{"formula": "Hf4AlSn", "sg": "I422", "xc": "r²SCAN", "energy above hull [meV/atom]": 29, "cohesive energy [eV/atom]": 5.74, "states at Fermi level [per eV per atom]": 0.55, "unenhanced Sommerfeld coefficient [mJ/(mol K²)]": 7.80, "density [g/cm³]": 11.26, "formation energy with spin-orbit coupling [eV/atom]": -0.357}
{"formula": "Ba2Zn3AlGe4", "sg": "P-4m2", "xc": "r²SCAN", "energy above hull [meV/atom]": 19, "cohesive energy [eV/atom]": 3.20, "states at Fermi level [per eV per atom]": 0.16, "unenhanced Sommerfeld coefficient [mJ/(mol K²)]": 3.9, "density [g/cm³]": 6.00}
{"formula": "CoIrCl6", "sg": "P1", "xc": "r²SCAN+U+rVV10", "energy above hull [meV/atom]": 0.0, "states at Fermi level [per eV per atom]": 0.60, "unenhanced Sommerfeld coefficient [mJ/(mol K²)]": 11.28, "density [g/cm³]": 4.33, "formation energy with spin-orbit coupling [eV/atom]": -0.786}
{"formula": "Cr3Ni12Al", "sg": "P4/mmm", "xc": "r²SCAN", "energy above hull [meV/atom]": 17, "cohesive energy [eV/atom]": 4.46, "states at Fermi level [per eV per atom]": 0.97, "unenhanced Sommerfeld coefficient [mJ/(mol K²)]": 36.6, "density [g/cm³]": 8.40}
{"formula": "Ba4CoOs2O12", "sg": "R-3m", "xc": "r²SCAN+U", "energy above hull [meV/atom]": 0.0, "states at Fermi level [per eV per atom]": 0.28, "unenhanced Sommerfeld coefficient [mJ/(mol K²)]": 12.7, "density [g/cm³]": 7.54, "formation energy with spin-orbit coupling [eV/atom]": -2.213}
{"formula": "Pd3Bi2Sb2", "sg": "C2/m", "xc": "r²SCAN", "energy above hull [meV/atom]": 70, "cohesive energy [eV/atom]": 3.40, "states at Fermi level [per eV per atom]": 0.43, "unenhanced Sommerfeld coefficient [mJ/(mol K²)]": 7.14, "density [g/cm³]": 10.12, "formation energy with spin-orbit coupling [eV/atom]": -0.244}
{"formula": "CsVSe3", "sg": "C2221", "xc": "r²SCAN+rVV10", "energy above hull [meV/atom]": 13, "cohesive energy [eV/atom]": 3.80, "states at Fermi level [per eV per atom]": 0.24, "unenhanced Sommerfeld coefficient [mJ/(mol K²)]": 2.85, "density [g/cm³]": 5.01}
{"formula": "LaScPt", "sg": "P4/nmm", "xc": "r²SCAN", "energy above hull [meV/atom]": 0.0, "cohesive energy [eV/atom]": 5.53, "states at Fermi level [per eV per atom]": 1.07, "unenhanced Sommerfeld coefficient [mJ/(mol K²)]": 7.59, "density [g/cm³]": 8.42, "formation energy with spin-orbit coupling [eV/atom]": -0.989}
{"formula": "Eu2AgSi3", "sg": "Fddd", "xc": "r²SCAN", "energy above hull [meV/atom]": 0.0, "cohesive energy [eV/atom]": 4.13, "states at Fermi level [per eV per atom]": 0.50, "unenhanced Sommerfeld coefficient [mJ/(mol K²)]": 7.08, "density [g/cm³]": 6.17}
{"formula": "Ba3Sr4Au2", "sg": "C2/m", "xc": "r²SCAN", "energy above hull [meV/atom]": 44, "cohesive energy [eV/atom]": 2.60, "states at Fermi level [per eV per atom]": 0.74, "unenhanced Sommerfeld coefficient [mJ/(mol K²)]": 15.66, "density [g/cm³]": 4.10, "formation energy with spin-orbit coupling [eV/atom]": -0.357}
{"formula": "Y2RhAgAl4", "sg": "Amm2", "xc": "r²SCAN", "energy above hull [meV/atom]": 56, "cohesive energy [eV/atom]": 4.52, "states at Fermi level [per eV per atom]": 0.41, "unenhanced Sommerfeld coefficient [mJ/(mol K²)]": 7.76, "density [g/cm³]": 5.36}
{"formula": "Ti5Mo4Zn", "sg": "P4/mmm", "xc": "r²SCAN", "energy above hull [meV/atom]": 74, "cohesive energy [eV/atom]": 4.82, "states at Fermi level [per eV per atom]": 1.38, "unenhanced Sommerfeld coefficient [mJ/(mol K²)]": 32.6, "density [g/cm³]": 7.28}
{"formula": "Sc12Cr5C15", "sg": "P-62m", "xc": "r²SCAN", "energy above hull [meV/atom]": 102, "cohesive energy [eV/atom]": 6.06, "states at Fermi level [per eV per atom]": 0.26, "unenhanced Sommerfeld coefficient [mJ/(mol K²)]": 19.2, "density [g/cm³]": 3.94}
{"formula": "Ca4Ag3Ge", "sg": "R-3m", "xc": "r²SCAN", "energy above hull [meV/atom]": 39, "cohesive energy [eV/atom]": 3.02, "states at Fermi level [per eV per atom]": 0.44, "unenhanced Sommerfeld coefficient [mJ/(mol K²)]": 8.24, "density [g/cm³]": 4.71}
{"formula": "ZrNi6In", "sg": "P4/mmm", "xc": "r²SCAN", "energy above hull [meV/atom]": 45, "cohesive energy [eV/atom]": 4.74, "states at Fermi level [per eV per atom]": 0.58, "unenhanced Sommerfeld coefficient [mJ/(mol K²)]": 10.96, "density [g/cm³]": 9.13}
{"formula": "La6Pd5Pt", "sg": "Immm", "xc": "r²SCAN", "energy above hull [meV/atom]": 83, "cohesive energy [eV/atom]": 4.98, "states at Fermi level [per eV per atom]": 0.78, "unenhanced Sommerfeld coefficient [mJ/(mol K²)]": 22.0, "density [g/cm³]": 8.76, "formation energy with spin-orbit coupling [eV/atom]": -0.830}
{"formula": "Sm2Pt6P3", "sg": "I41/amd", "xc": "r²SCAN", "remark": "4f levels left out", "energy above hull [meV/atom]": 1, "states at Fermi level [per eV per atom]": 0.47, "unenhanced Sommerfeld coefficient [mJ/(mol K²)]": 12.2, "density [g/cm³]": 13.48, "formation energy with spin-orbit coupling [eV/atom]": -1.068}
{"formula": "Ni2MnGa", "sg": "I4/mmm", "lab value": "Ni2MnGa (cubic austenite, Fm-3m): density = 8.1 g/cm³ (single crystal, composition close to stoichiometric)", "xc": "r²SCAN", "energy above hull [meV/atom]": 0.0, "cohesive energy [eV/atom]": 4.23, "states at Fermi level [per eV per atom]": 0.35, "unenhanced Sommerfeld coefficient [mJ/(mol K²)]": 3.36, "density [g/cm³]": 8.38}
{"formula": "Ti2MoTc3", "sg": "P4/mmm", "xc": "r²SCAN", "energy above hull [meV/atom]": 20, "cohesive energy [eV/atom]": 6.07, "states at Fermi level [per eV per atom]": 0.66, "unenhanced Sommerfeld coefficient [mJ/(mol K²)]": 9.42, "density [g/cm³]": 9.05}
{"formula": "Y2ScAl2", "sg": "P4/mbm", "xc": "r²SCAN", "energy above hull [meV/atom]": 25, "cohesive energy [eV/atom]": 4.27, "states at Fermi level [per eV per atom]": 0.80, "unenhanced Sommerfeld coefficient [mJ/(mol K²)]": 9.45, "density [g/cm³]": 3.64}
{"formula": "Mg4RhPdSi2", "sg": "P-6m2", "xc": "r²SCAN", "energy above hull [meV/atom]": 9, "cohesive energy [eV/atom]": 3.74, "states at Fermi level [per eV per atom]": 0.17, "unenhanced Sommerfeld coefficient [mJ/(mol K²)]": 3.20, "density [g/cm³]": 4.47}
{"formula": "Sc3ZrMn8", "sg": "P1", "xc": "r²SCAN", "energy above hull [meV/atom]": 24, "cohesive energy [eV/atom]": 3.76, "states at Fermi level [per eV per atom]": 0.81, "unenhanced Sommerfeld coefficient [mJ/(mol K²)]": 22.9, "density [g/cm³]": 5.52}
{"formula": "Ac3Cu2RuO9", "sg": "C2/m", "xc": "r²SCAN", "energy above hull [meV/atom]": 1, "cohesive energy [eV/atom]": 5.70, "states at Fermi level [per eV per atom]": 0.16, "unenhanced Sommerfeld coefficient [mJ/(mol K²)]": 5.7, "density [g/cm³]": 9.16, "formation energy with spin-orbit coupling [eV/atom]": -2.346}
{"formula": "La11In6Si4", "sg": "I4/mmm", "xc": "r²SCAN", "energy above hull [meV/atom]": 3, "cohesive energy [eV/atom]": 4.34, "states at Fermi level [per eV per atom]": 0.66, "unenhanced Sommerfeld coefficient [mJ/(mol K²)]": 33.0, "density [g/cm³]": 6.14}
{"formula": "K2Pu2TiS6", "sg": "C2/m", "xc": "r²SCAN+rVV10", "energy above hull [meV/atom]": 48, "cohesive energy [eV/atom]": 4.77, "states at Fermi level [per eV per atom]": 0.02, "unenhanced Sommerfeld coefficient [mJ/(mol K²)]": 0.7, "density [g/cm³]": 4.60, "formation energy with spin-orbit coupling [eV/atom]": -1.799}
{"formula": "Sc6CrTe2", "sg": "P-62m", "xc": "r²SCAN", "energy above hull [meV/atom]": 7, "cohesive energy [eV/atom]": 4.19, "states at Fermi level [per eV per atom]": 0.64, "unenhanced Sommerfeld coefficient [mJ/(mol K²)]": 13.59, "density [g/cm³]": 4.70, "formation energy with spin-orbit coupling [eV/atom]": -0.608}
{"formula": "Nd2Ir3Ge5", "sg": "Ibam", "xc": "r²SCAN", "remark": "4f levels left out", "energy above hull [meV/atom]": 0.0, "states at Fermi level [per eV per atom]": 0.35, "unenhanced Sommerfeld coefficient [mJ/(mol K²)]": 8.1, "density [g/cm³]": 11.03, "formation energy with spin-orbit coupling [eV/atom]": -0.806}
{"formula": "FeGe", "sg": "Pnma", "lab value": "FeGe (P213): Sommerfeld coefficient = 10.6 mJ/(mol K²) (at low temperatures, from the heat capacity, on single crystals)", "xc": "r²SCAN", "energy above hull [meV/atom]": 113, "cohesive energy [eV/atom]": 4.21, "states at Fermi level [per eV per atom]": 0.33, "unenhanced Sommerfeld coefficient [mJ/(mol K²)]": 1.56, "density [g/cm³]": 7.72}
{"formula": "Y3WC3", "sg": "Cmcm", "xc": "r²SCAN", "energy above hull [meV/atom]": 0.0, "cohesive energy [eV/atom]": 6.64, "states at Fermi level [per eV per atom]": 0.31, "unenhanced Sommerfeld coefficient [mJ/(mol K²)]": 5.11, "density [g/cm³]": 6.69, "formation energy with spin-orbit coupling [eV/atom]": -0.467}
{"formula": "Sc3RhZn8", "sg": "R3m", "xc": "r²SCAN", "energy above hull [meV/atom]": 46, "cohesive energy [eV/atom]": 2.87, "states at Fermi level [per eV per atom]": 0.41, "unenhanced Sommerfeld coefficient [mJ/(mol K²)]": 11.5, "density [g/cm³]": 6.77}
{"formula": "Bi-II", "lab value": "Bi (R-3m): cohesive energy = 209.6 kJ/mol (sublimation enthalpy at 298 K), Sommerfeld coefficient = 0.008 mJ/(mol K²); Bi (rhombohedral, R-3m): density = 9.8 g/cm³ (298 K)", "xc": "r²SCAN+rVV10", "energy above hull [meV/atom]": 66, "cohesive energy [eV/atom]": 2.48, "states at Fermi level [per eV per atom]": 0.51, "unenhanced Sommerfeld coefficient [mJ/(mol K²)]": 1.20, "density [g/cm³]": 10.47, "formation energy with spin-orbit coupling [eV/atom]": 0.068}
{"formula": "CePdCuGe2", "sg": "I-4m2", "xc": "r²SCAN", "energy above hull [meV/atom]": 4, "cohesive energy [eV/atom]": 4.65, "states at Fermi level [per eV per atom]": 0.52, "unenhanced Sommerfeld coefficient [mJ/(mol K²)]": 6.20, "density [g/cm³]": 8.22}